Simulation summary

Task: estimate the DFT (r2SCAN) result for Sc₂GaSi₂ (P4/mbm).
Answer: volume 17.3 Å3/atom

Task: estimate the DFT (r2SCAN) result for 155Gd Mössbauer spectroscopy of perovskite GdMnO₃.
Answer: gadolinium isomer shift δIS (rel. to source in SmPd₃ matrix) 0.55 mm/s, quadrupolar coupling constant at the Gd nucleus -5.22 mm/s, Vzz at the Gd nucleus -11.9 ×10²¹ V/m² and quadrupole asymmetry parameter for gadolinium 0.27

Task: estimate the DFT (r2SCAN) result for a self-trapped electron in Ba2Si3O8 (P21/c) (remark: no self-trapped carrier was found).
Answer: energy gain upon self-trapping 0.00 eV

Task: estimate the LAK result for Sc3HfGa2C2 (P3m1).
Answer: volume 17.4 Å3/atom

Task: estimate the r2SCAN+rVV10 result for C₃H₇N₁₁O₂ (Cc).
Answer: electron effective mass along b 4.7 m_0

Q: What does r2SCAN+rVV10 with HSE06 band edges give for a cubic CdSe (110)/LiC (011) junction?
A: The band offset VBM(CdSe) − VBM(LiC) is 1.76 eV and the band offset CBM(CdSe) − CBM(LiC) is -1.49 eV.

Q: What does PBEsol+SOC give for MnHgCl₂ (C2/m)?
A: The net magnetic moment μ is 0.00 μB/atom.

Q: What does r2SCAN+U give for ZnNiTiO₄ (Imma) (at a temperature of 300 K)?
A: The median mean free path Λ of thermal energy carriers is 79 nm, the κ-weighted median phonon speed is 3.6 km s⁻¹ and the median lifetime of heat-carrying phonons is 21 ps.

Q: What does hybrid DFT (HSE06) give for C₆H₆IKO₄S (P2₁/c)?
A: The calculated band gap energy Eg of the free-standing monolayer is 4.68 eV.

Q: What does r2SCAN + spin-orbit coupling give for n-type conduction in titanite-type CaAlTaO₅?
A: The thermopower at 900 K for a doping level of 1e+18 cm⁻³ is -784 μV K⁻¹, the thermopower at 900 K for a doping level of 1e+19 cm⁻³ is -586 μV K⁻¹, the thermopower at 900 K for a doping level of 1e+20 cm⁻³ is -388 μV K⁻¹ and the thermopower at 900 K for a doping level of 1e+21 cm⁻³ is -197 μV K⁻¹.

Q: What does DFT (r2SCAN) give for Rb2Sr2UO6 (C2/m)?
A: The E_above_hull is 13 meV atom⁻¹, the cohesive energy is 5.39 eV/atom, the density is 5.08 g/cm3 and the E_form (SOC) is -2.901 eV/atom.

Task: estimate the hybrid DFT (HSE06) result for F-site Cl in orthorhombic BaF₂ (crystallographic site 4c, frac. coords. [0.47, 0.25, 0.83]).
Answer: (2+/0) transition level above the valence band 1.51 eV and (2+/0) transition level below the conduction band 7.61 eV

Task: estimate the DFT (r2SCAN) result for Ag5BiF8 (I-4).
Answer: conduction-band effective mass 1.90 m_0

Task: estimate the r2SCAN+rVV10 with HSE06 band edges result for I-42d CuAlSe2(110) on Fm-3m CeO2(110).
Answer: band offset VBM(CuAlSe₂) − VBM(CeO₂) 2.07 eV and band offset CBM(CuAlSe₂) − CBM(CeO₂) 0.899 eV

Task: estimate the optB88-vdW result for anatase HfO₂ (I4₁/amd) (at 3 gigapascals).
Answer: volume 14.0 Å3/atom
Experiment gives HfO2 (P21/c) at ambient pressure a volume of 11.53 Å³/atom (diffraction).

Task: estimate the DFT (r2SCAN) result for Bi3AuO6 (P2/m).
Answer: bulk modulus 89 GPa